Simulation summary

YSbO4 (#2) / DFT-r2SCAN / computed spin-orbit-corrected direct band-gap energy 3.40 eV
γ-antimony sesquioxide / DFT-r2SCAN / computed spin-orbit-corrected direct band-gap energy 3.09 eV [experiment: Sb2O3 (Pccn): band gap 3.32 eV (powder, UV-Vis diffuse reflectance)]
RbTlCdCl6 (#149) / r²SCAN+rVV10 / computed spin-orbit-corrected direct band-gap energy 2.86 eV
K5Tl3O (Cmcm) / DFT-r2SCAN / computed spin-orbit-corrected direct band-gap energy 0.40 eV